DFT results

With DFT (r2SCAN), we obtain for strontium palladium germanide (Sr<sub>2</sub>PdGe<sub>3</sub>) (Fmmm) a main component V<sub>zz</sub> of the EFG tensor at Pd of 11.6 ×10²¹ V/m², an asymmetry parameter η of the Pd EFG tensor of 0.03, a size of the Pd NMR quadrupolar coupling C<sub>Q</sub> of 186 MHz and a highest NQR transition frequency for Pd of 55.7 MHz.

Calculations on the Ag<sub>Cd</sub>–Ga<sub>Cd</sub> pair in zincblende CdTe with hybrid DFT (HSE06) (remark: shallow levels aren't counted) yield an only stable charge state of 0 e.

With r²SCAN-L, we obtain for Mg2HgZn2S5 (I-4m2) (on the lattice of Mg2HgZn2Se5) a m<sub>h</sub>* (harmonic average over directions) of 0.601 m_0.

Calculations on Ni<sub>2</sub>VTeSe<sub>2</sub> (P2<sub>1</sub>/m) with r²SCAN+rVV10 yield a calculated energy band gap of 0.00 eV.

With r²SCAN+rVV10, we obtain for Cs2Li2SiTe4 (P-1) a calculated minimum direct band gap with spin-orbit coupling of 1.73 eV.

With DFT (r2SCAN), we obtain for monoclinic AlNbO<sub>4</sub> a C11 of 305 GPa, a C12 of 138 GPa, a C13 of 122 GPa, a C22 of 355 GPa, a C23 of 96.4 GPa and a C33 of 363 GPa.

Measurements on Si0.5Ge0.5 (diamond-type random alloy, Fd-3m) find a highest zone-centre phonon of 490 cm⁻¹ (film, 300 K, Raman scattering). With PET-OMAD-S (machine-learned potential), we obtain for ordered Si<sub>0.5</sub>Ge<sub>0.5</sub> (Pmma) (remark: without LO-TO splitting) a maximum zone-center phonon frequency (no LO-TO splitting) of 477 1/cm.

With DFT (r2SCAN), we obtain for francium niobium fluoride (Fr<sub>3</sub>NbF<sub>7</sub>) (Cm) a formation enthalpy of -3.12 eV/atom.

With WC, we obtain for YCuOS (P4/nmm) (pressurized to 5 GPa) (remark: without LO-TO splitting) a maximum zone-center phonon frequency (no LO-TO splitting) of 575 1/cm.

With HSE06+D3, we obtain for AgCOBr (Pmn21) a mean atomic volume of 23.5 Å^3/atom.

Calculations on I41/amd Mo2N(101) on F-43m DyNiSb(110) with r²SCAN+rVV10 with HSE06 band edges (remark: this method failed a lab check: a barrier's change between two metals on one substrate; 4f levels left out) yield an electron injection barrier of 0.307 eV and a hole injection barrier of 0.125 eV.

Calculations on Sc2VO5 (C2) with r²SCAN+U yield a K<sub>0</sub> of 183 GPa.

With HSEsol, we obtain for tungsten oxide (WO<sub>3</sub>) (Pbcn) (remark: doubtful) a m<sub>h</sub>* (harmonic average over directions) of 1.753 m_0.

With r²SCAN+rVV10, we obtain for RbTaH<sub>2</sub>Cl<sub>8</sub> (P-1) a centroid of the occupied Cl 3p PDOS (E<sub>VBM</sub> = 0) of -1.52 eV.

With TASK, we obtain for rubidium barium thorium selenide (Rb<sub>2</sub>BaThSe<sub>4</sub>) (P2/m) (remark: doubtful) a m<sub>h</sub>* (harmonic average over directions) of 0.915 m_0.

With DFT (r2SCAN), we obtain for barium indium germanide (BaInGe) (P6<sub>3</sub>/mmc) a calculated energy band gap of 0.00 eV.

Calculations on tetragonal LiNH<sub>2</sub> with DFT (r2SCAN) yield a C16 of 0.2 GPa.

Calculations on magnesium phosphide (MgP) (P4<sub>2</sub>/mnm) (at T = 300 K) with DFT (r2SCAN) yield a third- to second-order force ratio F<sub>3</sub>/F<sub>2</sub> in percent at classical thermal displacements of 20, a percentage contribution of four-phonon processes to the scattering of heat-carrying phonons of 7 and a percentage of κ<sub>lat</sub> carried by phonon coherences of 1.

With PET-OMat-S (machine-learned potential), we obtain for ZrRuAl<sub>2</sub> intermetallic (Cmcm) a minimum optical phonon frequency ω<sub>min</sub> at the Γ point (imaginary modes negative) of 85.58 1/cm.

Calculations on Hf<sub>3</sub>CuZn<sub>8</sub> intermetallic (R3m) with DFT (r2SCAN) yield an electronic density of states N(E<sub>F</sub>) with SO coupling of 0.38 per eV per atom and a spin-orbit-corrected cohesive energy E<sub>coh</sub> of 2.98 eV/atom.

With SevenNet-0+D3(BJ) (machine-learned potential), we obtain for barium yttrium bismuth oxide (Ba<sub>4</sub>Y<sub>3</sub>BiO<sub>10</sub>) (P1) a minimum optical phonon frequency ω<sub>min</sub> at the Γ point (imaginary modes negative) of 29.22 1/cm.

With DFT (r2SCAN), we obtain for magnesium iron tin oxide (MgFeSn<sub>2</sub>O<sub>6</sub>) (R3) a formation enthalpy of -1.91 eV/atom.

Calculations on Ge<sub>2</sub>SiAs<sub>3</sub> (C2/m) (at T = 300 K) with r²SCAN+rVV10 yield a κ<sub>L</sub> of 17 W m-1 K-1, a lattice thermal conductivity without isotope scattering of 18 W m-1 K-1, a κ<sub>L</sub> at 100 nm grain size of 7.5 W m-1 K-1, a thermal diffusivity due to phonons of 11 mm²/s, an isochoric heat capacity per unit volume of 1.61 MJ/(m³ K) and a specific-heat-weighted anharmonic phonon linewidth in percent of frequency of 0.39.

Calculations on a sheet of ruthenium sulfide (RuS) (P4/nmm) (2 ML) with vdW-DF2 yield a cleaving energy of 0.33 J/m^2.

With DFT (PBEsol), we obtain for Mn3GaN (P4/mmm) (remark: not the ground state) a magnetic moment of 0.00 μ_B/atom.

Calculations on quadruple perovskite DyCu3Fe4O12 (Im-3) with hybrid DFT (HSE06) (remark: 4f levels left out) yield a calculated energy band gap of 2.06 eV.

With r²SCAN+rVV10, we obtain for TlInTe<sub>2</sub>(110) on Ge(111) a work of separation of 0.719 J/m^2, a shortest distance across the interface of 2.80 Å and an interface dipole potential step ΔV of -1.42 eV.

With DFT (r2SCAN), we obtain for the (100) surface of A15 Zr3Au (Pm-3n) (ending in half a plane of Zr over Zr2Au) a work function φ of 3.52 eV.

With HSEsol, we obtain for CaRhGeSi<sub>2</sub> (I4mm) a calculated energy band gap of 0.00 eV.

Calculations on amorphous Si80B20 oxide with r²SCAN with HSE06's shift (remark: a learned potential made the glass) yield a calculated Tauc gap of 8.198 eV and a RI at 633 nm of 1.464.

With r²SCAN+rVV10, we obtain for indium selenide (In<sub>2</sub>Se<sub>3</sub>) (I4<sub>1</sub>md) (at T = 300 K) a median phonon MFP for thermal transport of 20 nm, a median heat-carrier speed of 1.3 km/s and a median relaxation time of heat-carrying phonons of 14 ps.

With DFT (r2SCAN), we obtain for Mg2Ag7Al2 (Imm2) an average atomic basin volume of magnesium from Bader analysis of 6.0 Å³, an average atomic basin volume of silver from Bader analysis of 22.2 Å³ and an average atomic basin volume of aluminum from Bader analysis of 11.9 Å³.